Simulation summary

Sr2CuIO6 (I4/m) by r2SCAN meta-GGA => on-site magnetic moment m_Cu 0.11 Bohr magnetons
SrCoGe₃ (I4mm) by r2SCAN meta-GGA => zz component of the Sr electric-field-gradient tensor in its principal axis system 1.20 ×10²¹ V/m², electric field gradient asymmetry η at the strontium nucleus 0.00, magnitude of the Sr quadrupole coupling constant 8.87 MHz, Sr NQR frequency ν_NQR (highest line) 1.48 MHz, zz component of the Co electric-field-gradient tensor in its principal axis system -0.62 ×10²¹ V/m², electric field gradient asymmetry η at the cobalt nucleus 0.00
LaCuZnGe₂ (I4̄m2) by r2SCAN meta-GGA => magnitude of the Cu quadrupole coupling constant 8.84 MHz, Cu NQR frequency ν_NQR (highest line) 4.42 MHz, zz component of the Zn electric-field-gradient tensor in its principal axis system -2.46 ×10²¹ V/m², electric field gradient asymmetry η at the zinc nucleus 0.00, magnitude of the Zn quadrupole coupling constant 7.24 MHz, Zn NQR frequency ν_NQR (highest line) 2.17 MHz
Mg₁₂In₅Bi₂ (C2/m) by r2SCAN meta-GGA => avg. Bader vol. (Mg) 10.9 Å3, avg. Bader vol. (In) 46.1 Å3, avg. Bader vol. (Bi) 51.0 Å3
Ga₃Al₄P₄As₃ (R3m), Te-for-P substitution (site 2 of 4), 1-in-12 replacement by optB88-vdW (remark: doubtful: it includes the strain energy of another functional's geometry) => substitution energy 1.4 eV
Ba₂Au₃Sn (Imm2) by r2SCAN meta-GGA => D(E_F) with spin-orbit interaction 0.47 per eV per atom
TaNbC2 (P-6m2) by MS0 => theoretical band-gap energy 0.0 eV
TiVAl₂ (P4/mmm) by r2SCAN meta-GGA => avg. Bader vol. (Ti) 12.8 Å3, avg. Bader vol. (V) 14.1 Å3, avg. Bader vol. (Al) 17.3 Å3
CsCl-type caesium fluoride (Pm3̄m) by r2SCAN meta-GGA => volume 24 Å^3/atom; vs observed: CsF (Fm-3m): volume 27.11 Å³/atom (diffraction)
LiPb₂InBr₆ (R3) by HSE06 hybrid DFT => theoretical band-gap energy 2.9 eV
Pd2MnSi (Cmcm) by r2SCAN meta-GGA => absorption cross section per unit volume of a small sphere in water from 400 to 700 nm 18 μm²/μm³, absorption cross section per unit volume of a small sphere in water from 700 to 1350 nm 6.1 μm²/μm³
dilanthanum tritelluride (Fddd) by HSEsol => theoretical minimum direct band gap 1.607 eV; vs observed: La2Te3 (I-43d): band gap 1.4 eV
TlIn₂Br₃ (P2₁/m) by r2SCAN+rVV10 shifted to the HSE06 gap => principal index of refraction at λ = 589 nm with vibration direction 17° from c 2.73, refractive index at 589 nm in a direction 10° from the a axis 2.89, index of refraction for b-polarized light (589 nm) 3.04
C7H6F2 (P21/c) by r2SCAN+rVV10 => hole effective mass along b 4.4 m_e, effective mass of holes at 5° to the a-axis 7.0 m_e, effective hole mass along a direction tilted 5° from the normal to the a–b plane 19 m_e
La4Cu4O4SeS3 (P4mm) by r2SCAN meta-GGA => energy above the ground-state hull 1 meV/atom, E_coh 5.63 eV per atom, D_calc 6.32 g/cm3
CsInO₂ (R3m) by TM => harmonic mean of the directional hole effective masses 0.945 m_e
LiY₁₈Cu₅Si₆S₄₂ (011̄2) (R3) by r2SCAN meta-GGA (remark: perhaps lowered by a distortion) => specific surface energy 0.7 J/m^2
C₆H₄CoN₄O₂ (P2₁2₁2₁) by r2SCAN+rVV10 => average QTAIM charge of Co 1.34 e, average QTAIM charge of C 0.46 e, average QTAIM charge of O -1.26 e, average QTAIM charge of N -0.51 e, average QTAIM charge of H 0.11 e
HfNiGe (Pnma), Hf 4f photoelectron line, reference: hafnium, in space group 194 by r2SCAN meta-GGA => XPS binding energy referenced to E_F 14.55 eV, chemical shift of the core level 0.35 eV, initial-state core-level shift 0.22 eV, core-hole screening contribution to the binding energy shift 0.13 eV
Pm-3m Fe4N(110) on P3121 Te(10-10) by r2SCAN+rVV10 (remark: this method failed a lab check: work of separation) => work of interfacial separation 2.44 J/m^2
Ca₄Nb₂O₉ (P2₁/c) by r2SCAN meta-GGA => Nb 4d PDOS per atom integrated over occupied states 2.6, normalized first moment of the occupied Nb 4d projected density of states about the VBM -3.24 eV, O 2p PDOS per atom integrated over occupied states 5.1, normalized first moment of the occupied O 2p projected density of states about the VBM -1.69 eV
Sr2CaRh (Cmcm) by r2SCAN+rVV10 => zz component of the Sr electric-field-gradient tensor in its principal axis system 3.01 ×10²¹ V/m², electric field gradient asymmetry η at the strontium nucleus 0.45, magnitude of the Sr quadrupole coupling constant 22.2 MHz, Sr NQR frequency ν_NQR (highest line) 3.64 MHz, zz component of the Ca electric-field-gradient tensor in its principal axis system 2.22 ×10²¹ V/m², electric field gradient asymmetry η at the calcium nucleus 0.37
La₄PS₃ (I4/mmm) by r2SCAN+rVV10 => zz component of the P electric-field-gradient tensor in its principal axis system -0.54 ×10²¹ V/m², electric field gradient asymmetry η at the phosphorus nucleus 0.00
tellurobismuthite (dibismuth tritelluride) by optB86b-vdW => bulk modulus 29 GPa; vs observed: bulk modulus 28.1 GPa (powder, equation-of-state fit below 3.2 GPa)
HfCo₂Zn (P4/mmm) by r2SCAN with spin–orbit coupling => μ_orb of Co (spins ∥ c) 0.054 Bohr magnetons
orthorhombic perovskite samarium scandium oxide by r2SCAN meta-GGA => samarium phonon band centre 132 cm^-1, scandium phonon band centre 303 cm^-1, oxygen phonon band centre 402 cm^-1
In₂Al₄P₃Sb₃ (P3m1), -1% isotropic strain within the (112̄0) plane by r2SCAN meta-GGA (remark: without LO-TO splitting) => highest phonon wavenumber at q = 0 (without LO–TO splitting) 451 cm^-1
MgSc2Ni (P4/mmm) by BEEF-vdW => volume 20 Å^3/atom
barium hexafluoroplumbate(IV) (R3̄), F interstitial, under the most favorable growth conditions for the defect by r2SCAN with HSE06 band edges => energy of formation for net charge +1 with the electron chemical potential at the VBM 0.55 eV, energy of formation for net charge 0 with the electron chemical potential at the VBM 2.21 eV, energy of formation for net charge -1 with the electron chemical potential at the VBM 4.76 eV
chalcopyrite silver gallium disulfide (I4̄2d), Ga on the Ag site by r2SCAN with HSE06 band edges (remark: further charges may be stable) => emission linewidth at 300 K for hole capture by the 0 charge state 0.44 eV
ordered CaI₀.₅Cl₁.₅ (C2/m) by r2SCAN+rVV10 shifted to the HSE06 gap => refractive index along a* (λ = 589 nm) 1.75, refractive index n_c at 589 nm 1.78, index of refraction for b-polarized light (589 nm) 1.79
SrAgF₄ (I4/mcm) by r2SCAN meta-GGA => formation enthalpy -2.8 eV per atom